{"formula": "Cu4ReSeTe3", "sg": "Cm", "xc": "MACE-MPA-0 (machine-learned potential)", "heat of formation [eV/atom]": 0.1}
{"formula": "O6PtRa2Sr (110)", "sg": "Fm-3m", "case": "6.1 Å slab", "xc": "GGA-PBEsol", "DOS within ~0.2 eV of EF [states/eV per atom]": 1.038}
{"formula": "Cu3TaTeS3", "sg": "R3m", "case": "at 300 K", "xc": "r²SCAN", "lattice thermal conductivity κL [W/m-K]": 4.3, "lattice thermal conductivity κl in the absence of isotopic disorder [W/m-K]": 4.4, "lattice thermal conductivity at a crystallite size of 100 nm [W/m-K]": 2.5, "lattice thermal diffusivity (D_lat) [mm²/s]": 2.5, "constant-volume heat capacity [MJ/(m³ K)]": 1.73, "heat-capacity-weighted anharmonic linewidth-to-frequency ratio in percent": 2.1}
{"formula": "Ni2Si2U", "sg": "I4/mmm", "xc": "GGA-PBEsol", "atomic volume [A^3/atom]": 14, "experimental value": "volume 15.01 Å³/atom (diffraction)"}
{"formula": "SrCd4Ge3", "sg": "P4/mmm", "xc": "r2SCAN+D3(BJ)", "heat of formation [eV/atom]": -0.2}
{"formula": "BaBi2F12", "sg": "P1", "xc": "r2SCAN+rVV10 shifted to the HSE06 gap", "direct absorption onset at α = 1 μm⁻¹ [eV]": 4.77, "calculated optical absorption onset relative to Eg [eV]": 0.15, "direct absorption onset at α = 10 μm⁻¹ [eV]": 5.10, "absorption coefficient at 589 nm from direct transitions [per μm]": 0.00, "ideal solar cell efficiency for a 0.5 μm thick absorber with direct absorption only [%]": 0.0}
{"formula": "InKS2", "sg": "C2/c", "xc": "r2SCAN+D4", "atomic volume [A^3/atom]": 28, "experimental value": "volume 27.91 Å³/atom (diffraction)"}
{"formula": "CrFe2Rh (100)", "sg": "I4/mmm", "case": "5.4 Å slab", "xc": "PBEsol+DMFT", "calculated band gap Eg [eV]": 0.0}
{"formula": "RaNiH4", "sg": "Cmcm", "xc": "r²SCAN", "average Bader volume of Ra [Å^3]": 30.3, "average Bader volume of Ni [Å^3]": 12.9, "average Bader volume of H [Å^3]": 7.7}
{"formula": "TaPd2Pt", "sg": "I4/mmm", "xc": "r²SCAN", "worst-axis ρ0λ [×10⁻¹⁶ Ω m²]": 17.1}
{"formula": "Mn2Fe3W(PO4)6", "sg": "R3", "xc": "r2SCAN+U shifted to the HSE06 gap", "long-wavelength refractive index": 1.87, "high-frequency relative permittivity": 3.49, "refractive index at a wavelength of 589 nm": 1.99, "static electronic birefringence": 0.036, "birefringence at 589 nm": 0.143, "direct absorption onset at α = 1 μm⁻¹ [eV]": 2.23}
{"formula": "In3Pm2Se6Tb", "sg": "C2/m", "xc": "r2SCAN+rVV10 shifted to the HSE06 gap", "remark": "4f levels left out", "calculated optical absorption onset relative to Eg [eV]": 0.99, "direct absorption onset at α = 10 μm⁻¹ [eV]": 2.84, "absorption coefficient at 589 nm from direct transitions [per μm]": 2.3, "ideal solar cell efficiency for a 0.5 μm thick absorber with direct absorption only [%]": 9.2}
{"formula": "F2HfO6P2", "sg": "P-3m1", "case": "two-dimensional crystal, number of layers: 3", "xc": "SevenNet-l3i5+D3(BJ) (machine-learned potential)", "cleavage energy Ecl [J/m2]": 0.3}
{"formula": "Ti6Rh7Al16", "sg": "Fm-3m", "xc": "LAK", "remark": "doubtful: it includes the strain energy of another functional's geometry", "heat of formation [eV/atom]": -0.8}
{"formula": "hexagonal PdTe(10-10) on top of cubic Cu(100), lattice match 3", "xc": "r2SCAN+rVV10", "W_sep [J/m2]": 1.84, "minimum interfacial distance [Å]": 2.46, "contact potential difference V_CPD [eV]": 0.368}
{"formula": "Bi2Sc", "sg": "I4/mmm", "xc": "r2SCAN+rVV10", "NN Bi–Bi separation [Å]": 3.07, "first-neighbor distance r(Sc–Bi) [Å]": 3.15}
{"formula": "Ca2MgMn2N2O2", "sg": "I4/mmm", "xc": "r²SCAN", "heat of formation [eV/atom]": -1.6}
{"formula": "C3Hf8N2", "sg": "C2/m", "xc": "r²SCAN", "imaginary part of the interband dielectric function at 0.5 eV": 46, "imaginary part of the interband dielectric function at 0.75 eV": 34, "imaginary part of the interband dielectric function at 1 eV": 26, "imaginary part of the interband dielectric function at 1.25 eV": 21, "imaginary part of the interband dielectric function at 1.5 eV": 18, "imaginary part of the interband dielectric function at 2 eV": 18}
{"formula": "CaAu4Sn12", "sg": "Im-3", "xc": "r²SCAN", "shear elastic modulus [GPa]": 19.3, "Young's modulus E [GPa]": 52.9, "lateral contraction ratio ν": 0.37, "ρ_calc [g/cm^3]": 8.39, "bulk modulus B [GPa]": 68.5, "elastic anisotropy index Aᵁ": 0.22}
{"formula": "AgIn5S8", "sg": "F-43m", "xc": "r²SCAN", "first moment of the normalized silver partial phonon density of states [cm^-1]": 82, "first moment of the normalized indium partial phonon density of states [cm^-1]": 116, "first moment of the normalized sulfur partial phonon density of states [cm^-1]": 242}
{"formula": "EuFe4Al8", "sg": "I4/mmm", "xc": "r²SCAN", "worst-axis ρ0λ [×10⁻¹⁶ Ω m²]": 23.2, "spin polarisation of the current [%]": 27}
{"formula": "LaN4NiZr2", "sg": "Cmcm", "xc": "r²SCAN", "Zr 4d electron count per atom (filled states)": 2.2, "occupied Zr 4d band center relative to the Fermi level [eV]": -3.72, "N 2p electron count per atom (filled states)": 4.1, "occupied N 2p band center relative to the Fermi level [eV]": -3.67}
{"formula": "scheelite-type YVO4", "sg": "I41/a", "case": "Mn on Y's site, in the growth that favours it most", "xc": "r2SCAN with HSE06 band edges", "E_f(q = +2, EF = E_VBM) [eV]": -0.33, "E_f(q = +1, EF = E_VBM) [eV]": 0.03, "E_f(q = -1, EF = E_VBM) [eV]": 3.29}
{"formula": "AgBaF7Zr", "sg": "Pnma", "xc": "r²SCAN", "hole mass along the b-axis [m_0]": 17}